First-principles data

Compound	Space group	Case	Method	Result	observed
zinc-blende GaP	F-43m	-	PBEsol	mean linear thermal expansion coefficient at 300 K 4.947 10⁻⁶/K; mean Grüneisen parameter at 300 K 0.700; heat capacity at constant pressure at 300 K 43.76 J/(mol K); entropy at 298.15 K 52.40 J/(mol K)	linear thermal expansion coefficient = 5.3 10⁻⁶/K (zincblende, single crystal, 300 K, n-type, 1-8e16 cm-3), Grüneisen parameter = 0.76 (high-temperature value, thermal expansion), heat capacity = 43.8 J/(mol K) (298 K), standard entropy = 53.2 J/(mol K) (298 K)
Hf4Si3GeS4	I-42m	-	PBEsol	mean linear thermal expansion coefficient at 300 K 8.011 10⁻⁶/K; mean Grüneisen parameter at 300 K 1.551; heat capacity at constant pressure at 300 K 269.6 J/(mol K); entropy at 298.15 K 312.0 J/(mol K)	-
SnTh2H4	I4/mcm	-	r²SCAN, harmonic	vibrational entropy at 298 K by r2SCAN 150.5 J/(mol K); lowest phonon among the waves that double the cell (negative if imaginary) by r2SCAN 44 cm⁻¹; highest phonon at Γ without the LO shift by r2SCAN 1239 cm⁻¹; mean phonon frequency by r2SCAN 525 cm⁻¹; zero-point energy by r2SCAN 97.6 meV per atom; most imaginary phonon (negative, or 0 if there is none) by r2SCAN 0 cm⁻¹	-
potassium monoferrite (KFeO2)	I-42d	-	r²SCAN+U, quasi-harmonic to first order, at constant pressure, with the electrons' part, if any	heat capacity at constant pressure at 300 K by r2SCAN+U 82.8 J/(mol K)	-
AuLaSi	P-6m2	-	PBEsol, harmonic, at constant volume	harmonic heat capacity at 298 K by PBEsol 71.1 J/(mol K)	-
scandium sesquitelluride (Sc2Te3)	Fddd	-	self-consistent phonons (a learned potential corrected by r²SCAN+rVV10, on DFT's structure as the potential relaxed it when warm)	temperature from which it is stable by SCPH in a potential corrected to r2SCAN 0.0 K; static frequency of the softest mode that doubles the cell at 600 K by SCPH in a potential corrected to r2SCAN 26 cm⁻¹; static frequency of the lowest optical mode at Γ at 600 K by SCPH in a potential corrected to r2SCAN 45 cm⁻¹; lowest static frequency in the superlattice at 600 K by SCPH in a potential corrected to r2SCAN 26 cm⁻¹; vibrational entropy at 600 K by SCPH in a potential corrected to r2SCAN 281.5 J/(mol K); vibrational free energy at 600 K by SCPH in a potential corrected to r2SCAN -193.4 meV per atom	-
VTaN2	P-6m2	-	PET-OMAD-S (machine-learned potential)	entropy at 298.15 K 60.64 J/(mol K)	-
In4AsN3	P-43m	-	PET-OMAD-S (machine-learned potential)	mean linear thermal expansion coefficient at 300 K 4.367 10⁻⁶/K; mean Grüneisen parameter at 300 K 0.687; heat capacity at constant pressure at 300 K 170.40 J/(mol K); entropy at 298.15 K 221.84 J/(mol K)	-
Hg4MgTbLi	I-4m2	-	PBEsol, harmonic	ratio of the lowest phonon gap's upper edge to its lower (1 if there is no gap) by PBEsol 1.4; zero-point energy by PBEsol 22.8 meV per atom; vibrational entropy at 298 K by PBEsol 314.3 J/(mol K)	-
MgCdSe2	P3m1	-	PBEsol	entropy at 298.15 K 153.72 J/(mol K)	-
Co4YLu	F-43m	-	PBEsol, quasi-harmonic to first order, at constant pressure, with the electrons' part, if any	heat capacity at constant pressure at 300 K by PBEsol 150.0 J/(mol K)	-
LiVPO4	P4122	-	harmonic phonons (r²SCAN+U, with PBEsol+U's Born charges)	ratio of the lowest phonon gap's upper edge to its lower (1 if there is no gap) by r2SCAN+U 1.04; zero-point energy by r2SCAN+U 89.2 meV per atom; vibrational entropy at 298 K by r2SCAN+U 95.2 J/(mol K); harmonic heat capacity at 298 K by r2SCAN+U 115.5 J/(mol K)	-
MgHfO3	R3c	-	PBEsol, harmonic, at constant volume	harmonic heat capacity at 298 K by PBEsol 95.5 J/(mol K)	-
PtGeSe	Pca21	element: Ge	r²SCAN+rVV10, harmonic	ratio of the lowest phonon gap's upper edge to its lower (1 if there is no gap) by r2SCAN 1.04; zero-point energy by r2SCAN 33.6 meV per atom; vibrational entropy at 298 K by r2SCAN 93.3 J/(mol K); mean frequency of Ge's vibrations by r2SCAN 209 cm⁻¹; mean force constant of Ge by r2SCAN 203 N/m; root-mean-square displacement of Ge along one axis at 0 K by r2SCAN 0.0359 Å	-
AlScN2	R3m	-	PBEsol	lowest optical phonon at the zone centre (negative if imaginary) 161.7 cm⁻¹; mean linear thermal expansion coefficient at 300 K 3.665 10⁻⁶/K; thermal expansion coefficient across the c axis at 300 K 4.432 10⁻⁶/K; thermal expansion coefficient along the c axis at 300 K 2.130 10⁻⁶/K; mean Grüneisen parameter at 300 K 0.784; heat capacity at constant pressure at 300 K 69.36 J/(mol K)	-
ZrHfN	Cmmm	-	a learned potential, harmonic, at constant volume, on a structure that the potential relaxed and DFT didn't	harmonic heat capacity at 298 K by a learned potential 62.4 J/(mol K)	-
Cs4Li3F7	P321	temperature: 300	self-consistent phonons (a learned potential corrected by r²SCAN, on DFT's structure as the potential relaxed it when warm)	vibrational entropy at 300 K by SCPH in a potential corrected to r2SCAN 479 J/(mol K); temperature from which it is stable by SCPH in a potential corrected to r2SCAN 0.0 K; anharmonicity σ, without zero-point motion, at 300 K by SCPH in a potential corrected to r2SCAN 0.35	-
Ni2BaGe2	C2/m	-	PET-MAD, harmonic (on a structure that the potential relaxed and DFT didn't)	ratio of the lowest phonon gap's upper edge to its lower (1 if there is no gap) by a learned potential 1; zero-point energy by a learned potential 29.2 meV per atom; vibrational entropy at 298 K by a learned potential 180.0 J/(mol K); harmonic heat capacity at 298 K by a learned potential 117.5 J/(mol K)	-
Cd4SeS3	Cm	-	PBEsol	mean linear thermal expansion coefficient at 300 K 2.936 10⁻⁶/K; mean Grüneisen parameter at 300 K 0.342; heat capacity at constant pressure at 300 K 187.36 J/(mol K); entropy at 298.15 K 306.08 J/(mol K)	-
Tl4Te3	I-43d	-	a learned potential, quasi-harmonic to first order, at constant pressure, on a structure that the potential relaxed and DFT didn't	heat capacity at constant pressure at 300 K by a learned potential 187.6 J/(mol K)	-
rock-salt scandium monoselenide (ScSe)	-	-	PET-OMAD-S (machine-learned potential)	mean linear thermal expansion coefficient at 300 K 9.667 10⁻⁶/K; mean Grüneisen parameter at 300 K 1.397; heat capacity at constant pressure at 300 K 47.52 J/(mol K); entropy at 298.15 K 65.22 J/(mol K)	-
Ti3AsH	Cmcm	-	PBEsol+DMFT at 600 K with a fixed double counting	magnetic ions' share of the states at the poorer edge of the gap by DMFT, taken as 0 if there is no gap or a wide band sets it 0.0 %; electronic heat capacity coefficient by DMFT 8.5 mJ/(mol K²)	-
lithium aluminum disulfide (LiAlS2)	Pna21	-	a learned potential, harmonic, at constant volume, on a structure that the potential relaxed and DFT didn't	harmonic heat capacity at 298 K by a learned potential 82.4 J/(mol K)	-
Zn3CdMg2	P63/mmc	-	PBEsol, harmonic, at constant volume	harmonic heat capacity at 298 K by PBEsol 143.4 J/(mol K)	-
Sc4SbP3	Pm-3m	-	PBEsol	mean linear thermal expansion coefficient at 300 K 10.70 10⁻⁶/K; mean Grüneisen parameter at 300 K 1.576; heat capacity at constant pressure at 300 K 183.68 J/(mol K); entropy at 298.15 K 214.64 J/(mol K)	-
W	Im-3m	-	PBEsol	mean linear thermal expansion coefficient at 300 K 4.407 10⁻⁶/K; mean Grüneisen parameter at 300 K 1.700; heat capacity at constant pressure at 300 K 24.19 J/(mol K); entropy at 298.15 K 33.01 J/(mol K)	linear thermal expansion coefficient = 4.5 10⁻⁶/K (α, bcc), Grüneisen parameter = 1.55 (at normal volume (V/V0 = 1)), heat capacity = 24.5 J/(mol K) (bcc, 298 K), standard entropy = 33 J/(mol K) (cubic)
NiDy2As2	P63/mmc	-	PET-OMat, quasi-harmonic to first order, at constant pressure (on a structure that the potential relaxed and DFT didn't)	heat capacity at constant pressure at 300 K by a learned potential 121.0 J/(mol K)	-
dipotassium telluride (K2Te)	Pnma	-	a learned potential, quasi-harmonic to first order, at constant pressure, on a structure that the potential relaxed and DFT didn't	heat capacity at constant pressure at 300 K by a learned potential 76.8 J/(mol K)	-
Sc6AuNa7O14	P-1	-	r²SCAN, quasi-harmonic to first order, at constant pressure, with the electrons' part, if any	heat capacity at constant pressure at 300 K by r2SCAN 577 J/(mol K)	-
rock-salt KBr	Fm-3m	at 3 GPa	PET-OMAD-S (machine-learned potential)	mean linear thermal expansion coefficient at 300 K 20.73 10⁻⁶/K; mean Grüneisen parameter at 300 K 1.396; heat capacity at constant pressure at 300 K 49.82 J/(mol K); entropy at 298.15 K 87.32 J/(mol K)	KBr (Fm-3m) at ambient pressure: Grüneisen parameter = 1.45 (298 K, thermodynamic Grüneisen parameter), standard entropy = 95.9 J/(mol K) (298 K); KBr (cubic, Fm-3m) at ambient pressure: linear thermal expansion coefficient = 38.5 10⁻⁶/K (300 K); KBr (rocksalt, Fm-3m) at ambient pressure: heat capacity = 52.36 J/(mol K)
SrPtP	P63/mmc	-	PBEsol, quasi-harmonic to first order, at constant pressure	heat capacity at constant pressure at 300 K by PBEsol 72.6 J/(mol K)	-
calcium orthosilicate (Ca2SiO4)	P21/c	-	a learned potential, harmonic, on a structure that the potential relaxed and DFT didn't	ratio of the lowest phonon gap's upper edge to its lower (1 if there is no gap) by a learned potential 1.09; zero-point energy by a learned potential 76.8 meV per atom; vibrational entropy at 298 K by a learned potential 127.4 J/(mol K)	Ca2SiO4 (phase not stated): standard entropy = 127.7 J/(mol K) (single crystal, 298 K)